Calculated properties

As measured, GeI2 (P-3m1) has a band gap of 2.59 eV (optical measurement). Calculations on CdI2-type GeI2 (P-3m1) with optB86b-vdW yield a calculated E_g^dir of 1.93 eV.
Calculations on ScInYN3 (P3m1, trigonal) with SevenNet-0 (machine-learned potential) yield an incompressibility of 151 GPa.
With r2SCAN+rVV10, we obtain for La2Au2Cd (P4/mbm, tetragonal) a calculated density of 9.95 g/cm^3, an energy relative to the most stable decomposition products of -1 meV atom⁻¹, an atomisation energy per atom of 4.26 eV/atom and a density of states at the Fermi level of 0.80 per eV per atom.
With r2SCAN+U, we obtain for Ba3Fe4MoO12 (C2, monoclinic) a calculated density of 4.59 g/cm^3 and an energy relative to the most stable decomposition products of 23 meV atom⁻¹.
With the RPA on the volume (on PBEsol's orbitals), we obtain for Rb6Po2S (I4/mmm, tetragonal) a V_RPA of 47.99 Å³/atom.
Calculations on HfMoSi (P3m1, trigonal) with PET-OMAD-S (machine-learned potential) yield a lowest ω_opt(Γ) (< 0 if imaginary) of 123.6 cm-1.
Measurements on HfPtSi (Pnma) find a volume of 15.91 Å³/atom (diffraction). Calculations on HfPtSi (Pnma, orthorhombic) with PET-OMAD-S (machine-learned potential) yield a cell volume per atom of 15.8 Å³/atom.
Calculations on Cu6CoO4 (P42/nmc, tetragonal) with PBE+U yield a magnetization M of 0.00 μB per atom.